{"formula": "trigonal CaCd2As2", "sg": "P-3m1", "xc": "TASK", "calculated Eg^dir [eV]": 1.509}
{"formula": "fcc copper", "case": "(001) in-plane biaxial strain of -0.8%", "xc": "GGA-PBEsol", "product of resistivity and electron mean free path in the ab plane [10⁻¹⁶ Ω m²]": 6.493, "ρ × λ parallel to the c axis [10⁻¹⁶ Ω m²]": 6.439, "E_strain [meV per atom]": 0.620, "mean in-plane normal stress in the tension-positive convention [GPa]": -1.219}
{"formula": "rhombohedral ScAlN2", "sg": "R-3m", "xc": "GGA-PBEsol", "remark": "without LO-TO splitting", "ω_max(Γ) [cm-1]": 680}
{"formula": "tetragonal PtInGa", "sg": "P4/nmm", "xc": "r2SCAN meta-GGA", "density ρ [g/cm³]": 10.71, "formation energy with respect to competing phases [meV per atom]": 17, "cohesive energy Ec [eV atom⁻¹]": 4.24, "DOS at the Fermi level [per eV per atom]": 0.35}
{"formula": "sphalerite (zinc monosulfide)", "case": "at 2.5 gigapascals", "xc": "rSCAN", "atomic volume [Å³ per atom]": 18.9, "experimental value": "ZnS (F-43m) at ambient pressure: volume 19.84 Å³/atom (diffraction)"}
{"formula": "NaMo2O4", "sg": "P-1", "xc": "r2SCAN+U", "density ρ [g/cm³]": 4.87, "formation energy with respect to competing phases [meV per atom]": 93}
{"formula": "PbGeCTe", "case": "two-dimensional crystal, -1% in-plane biaxial strain", "xc": "rSCAN", "E_strain [meV per atom]": 4.067, "average in-plane stress (tensile positive) [N/m]": -2.662}
{"formula": "thenardite (disodium sulfate)", "sg": "Fddd", "xc": "GGA-PBE", "magnetization M [Bohr magnetons per atom]": 0.00}
{"formula": "orthorhombic monochlorogermane", "sg": "Cmc2_1", "xc": "r2SCAN+rVV10", "density ρ [g/cm³]": 2.37, "formation energy with respect to competing phases [meV per atom]": 49, "cohesive energy Ec [eV atom⁻¹]": 2.71}
{"formula": "hexagonal HfTi2", "sg": "P6/mmm", "xc": "r2SCAN meta-GGA", "formation enthalpy [eV atom⁻¹]": -0.02}
{"formula": "LiBa4AsSe3", "sg": "P3m1", "xc": "r2SCAN meta-GGA", "magnetization M [Bohr magnetons per atom]": 0.00}
{"formula": "orthorhombic indium(II) sulfide", "sg": "Pnma", "xc": "r2SCAN+rVV10", "formation enthalpy [eV atom⁻¹]": -0.69, "experimental value": "InS (Pnnm): formation enthalpy -138.1 kJ/mol (298.15 K)"}
{"formula": "hexagonal KNbO2", "sg": "P6_3/mmc", "xc": "r2SCANh", "r²SCANh bandgap Eg [eV]": 1.87}
{"formula": "Se", "sg": "I41/acd", "xc": "GGA-PBE", "formation enthalpy [eV atom⁻¹]": 0.04, "experimental value": "Se (amorphous): formation enthalpy 5 kJ/mol (relative to trigonal Se)"}
{"formula": "Pt", "sg": "Fm-3m", "xc": "GGA-PBE", "atomic volume [Å³ per atom]": 15.6, "experimental value": "volume 15.09 Å³/atom (diffraction)"}
{"formula": "gamma-In2Se3", "sg": "P61", "xc": "r2SCAN meta-GGA", "calculated maximum gap around the Fermi energy [eV]": 1.534, "calculated energy separation between the highest filled and lowest empty states [eV]": 1.534, "experimental value": "band gap 1.81 eV (γ)"}
{"formula": "Nb2CP MAX phase", "xc": "r2SCAN meta-GGA", "atomic volume [Å³ per atom]": 13.7}
{"formula": "Fe8Ir3Al", "sg": "Imm2", "xc": "r2SCAN meta-GGA", "density ρ [g/cm³]": 11.42, "cohesive energy Ec [eV atom⁻¹]": 5.44, "DOS at the Fermi level [per eV per atom]": 0.415}
{"formula": "tetragonal MgRh2Si2", "sg": "I4/mmm", "xc": "r2SCAN meta-GGA", "frequency of the highest optical mode at q = 0 neglecting LO–TO splitting [cm-1]": 509, "lowest optical phonon frequency [cm-1]": 137, "root-mean-square vibrational frequency [cm-1]": 264}
{"formula": "cubic pyrochlore silver metaantimonate", "xc": "HSE06 hybrid DFT", "calculated energy band gap [eV]": 2.11, "experimental value": "optical gap 2.3 eV (at room temperature, by spectroscopic ellipsometry, on a polished pressed pellet)"}
{"formula": "orthorhombic NaIn4Br5", "sg": "Amm2", "xc": "HSE06 hybrid DFT", "calculated lowest direct bandgap [eV]": 1.97}
{"formula": "wurtzite beryllium monoxide", "xc": "GW (G₀W₀@PBE)", "calculated energy band gap [eV]": 10.38, "experimental value": "band gap 10.63 eV (wurtzite, 77 K, direct)"}
{"formula": "tetragonal Li2BaTa2O7", "sg": "I4/mmm", "xc": "r2SCAN meta-GGA", "modulus of elasticity in shear [GPa]": 84, "Young's modulus [GPa]": 204}
{"formula": "tetragonal In3P2N", "sg": "I-4m2", "xc": "PET-OMAD-S (machine-learned potential)", "C44 [GPa]": 42.99, "Poisson's ratio νH in the Hill approximation": 0.314, "calculated Vickers hardness (empirical relation) [GPa]": 5.234, "polycrystalline P-wave velocity [km s⁻¹]": 4.880, "polycrystalline transverse sound velocity [km s⁻¹]": 2.542, "elastic-constant Debye temperature TD [K]": 303.7}
{"formula": "tetragonal CrMnSn4", "sg": "P4/nbm", "xc": "r2SCAN meta-GGA", "density ρ [g/cm³]": 7.53, "formation energy with respect to competing phases [meV per atom]": 98, "cohesive energy Ec [eV atom⁻¹]": 3.21, "DOS at the Fermi level [per eV per atom]": 0.43}
{"formula": "tetragonal Hf2Cd", "sg": "I4/mmm", "case": "constrained to the Hf2Cu lattice", "xc": "DFT-LDA", "electronic density of states near the Fermi level (within about 0.2 eV) [states/eV per atom]": 0.756, "average Fermi velocity [10⁵ m/s]": 4.177}
{"formula": "SrCaGe", "sg": "Pnma", "xc": "GGA-PBE", "calculated energy band gap [eV]": 0.46}
{"formula": "orthorhombic YRe2B6", "sg": "Immm", "xc": "GGA-PBE", "bulk modulus B [GPa]": 260}
{"formula": "orthorhombic BaCu3O4", "sg": "Cmmm", "xc": "r2SCAN meta-GGA", "density ρ [g/cm³]": 5.44, "formation energy with respect to competing phases [meV per atom]": -4, "cohesive energy Ec [eV atom⁻¹]": 4.44}
{"formula": "orthorhombic NaLi2Cl3", "sg": "Pnnm", "xc": "r2SCAN meta-GGA", "density ρ [g/cm³]": 1.78, "cohesive energy Ec [eV atom⁻¹]": 3.39}
{"formula": "orthorhombic CdZnSSe", "sg": "Pmm2", "case": "(001) in-plane biaxial strain of -1.6%", "xc": "HSE06@PBE", "calculated energy band gap [eV]": 1.74, "experimental value": "Cd0.5Zn0.5S0.5Se0.5 (wurtzite, P63mc): band gap 2.43 eV (film, 300 K, optical transmission)"}
{"formula": "hcp Y", "sg": "P63/mmc", "case": "+1.5% biaxial strain in the (11-20) plane", "xc": "r2SCAN meta-GGA", "electron-phonon resistivity at 300 K [μΩ·cm]": 66.1, "experimental value": "unstrained Y (P63/mmc): resistivity 57 μΩ cm (298 K)"}